cubic Mo₃Ge (111)/rhombohedral PtTe (0001) interface by r2SCAN+rVV10 => work of separation 2.55 J/m², shortest distance across 2.72 Å, contact potential -0.68 eV
BaPd12Si6 in R-3m by r²SCAN => shear modulus 40.9 GPa, Young's modulus 110 GPa, Poisson ratio 0.34, density 8.43 g/cm³, hydrostatic bulk modulus 115 GPa, universal anisotropy index 0.27
C₁₃H₁₃BrCuN₂O₂ in #2 by r2SCAN+rVV10 => field gradient Vzz (Cu) -4.10 ×10²¹ V/m², field gradient's asymmetry (Cu) 0.83, quadrupole coupling size (Cu) 21.8 MHz, highest NQR line (Cu) 12.1 MHz, field gradient Vzz (Br) 26.6 ×10²¹ V/m², field gradient's asymmetry (Br) 0.26
BaNi2Ga in R-3m, (10-14) surface, ending in Ni over BaGa by r²SCAN => outer atoms move out from slab middle (Ni) -0.47 Å
Y2ScZn in Imm2 by r²SCAN => elastic constant (C44) 28.5 GPa, elastic constant (C55) 38.8 GPa, elastic constant (C66) 39.9 GPa
silicon(IV) oxide in #182, +0.8% uniaxial strain along [0001] by AM05 => volume 15.3 Å³/atom [experiment: unstrained SiO2 (P3221): volume 12.56 Å³/atom (298 K, diffraction)]
AuRu(SO₄)₂ in #2 by r2SCAN shifted to the HSE06 gap => calculated onset above band gap 0.36 eV, onset of direct absorption at 10 per μm 3.19 eV, direct absorption at 589 nm 0.00 per μm, efficiency of an ideal solar cell 0.5 μm thick by direct absorption 6.9 %
NiAlGe in #216, +0.8% uniaxial strain along [110] by r²SCAN (remark: without LO-TO splitting) => highest zone-center phonon 294 cm-1